r2SCAN predicts that PtLaGeSi<sub>2</sub> in Imm2 has an average volume per atom of 19.0 Å³ per atom.
PBEsol predicts that YIrC2 in Amm2 has a logarithmic average phonon frequency ω<sub>log</sub> of 23.1 meV, a London magnetic penetration depth of the defect-free crystal of 72 nm, a coherence length ξ of the defect-free superconductor of 1248 nm and a product λ⟨ω²⟩ of EPC constant and mean square phonon frequency of 634 meV².
PBEsol gives LiV3Au2H4 in P4/mmm a lowest zone-centre optical mode frequency of 62 cm-1, a highest zone-centre vibrational wavenumber excluding the longitudinal-optical (LO) shift of 1457 cm-1 and a frequency ω for in-phase motion of hydrogen and its periodic copies of 1342 cm-1.
PBE+D3(BJ) predicts that WNbSe<sub>4</sub> in P-6m2 has a ΔE<sub>f</sub> of -0.70 eV atom⁻¹.
HSE06 gives GaSrLiN<sub>2</sub> in P2<sub>1</sub>/c a computed energy band gap of 3.12 eV.
r2SCAN predicts that RhH2 in P63mc has a net magnetic moment μ of 0.00 μ_B/atom.
PBE gives ordered Cs<sub>0.75</sub>Li<sub>0.25</sub>Pb in Cmcm a ΔE<sub>f</sub> of -0.27 eV atom⁻¹.
r2SCAN+rVV10 predicts that K4AuIn12Bi10 in I-43m has a ΔE<sub>f</sub> of -0.17 eV atom⁻¹.
PET-OMat-S (machine-learned potential) gives ordered Ge<sub>0.25</sub>Si<sub>0.75</sub> in P3m1 (-1.6% biaxial strain in the (0001) plane) an average volume per atom of 20.6 Å³ per atom.
PBEsol+D3 gives hexagonal lanthanum oxysulfide a m<sub>h</sub>* (harmonic average over directions) of 1.566 m_e.
r2SCAN gives OsLaNaH<sub>6</sub> in F-43m a net magnetic moment μ of 0.00 μ_B/atom.
linear response in PBEsol gives Heusler InAg<sub>2</sub>Y a λ of 0.40.
r2SCAN gives B1 lead(II) sulfide (at 3 GPa) an average volume per atom of 25.4 Å³ per atom. As measured, PbS (Fm-3m) at ambient pressure has a volume of 26.06 Å³/atom (250 K, diffraction).
PBEsol predicts that ordered CdS<sub>0.5</sub>Se<sub>0.5</sub> in P-4m2 has an a-axis length of 4.215 angstrom, a lattice parameter c of 5.960 angstrom, a mass per unit volume of 5.267 g cm⁻³ and a ⟨d<sub>NN</sub>⟩ of 2.561 angstrom.
HSE06@PBE gives a (001)-oriented surface of orthorhombic indium monosulfide (7.9 Å film) a surface ionisation energy of 5.92 eV.
PBEsol predicts that TaWCSi in P3m1 has an average volume per atom of 13.0 Å³ per atom.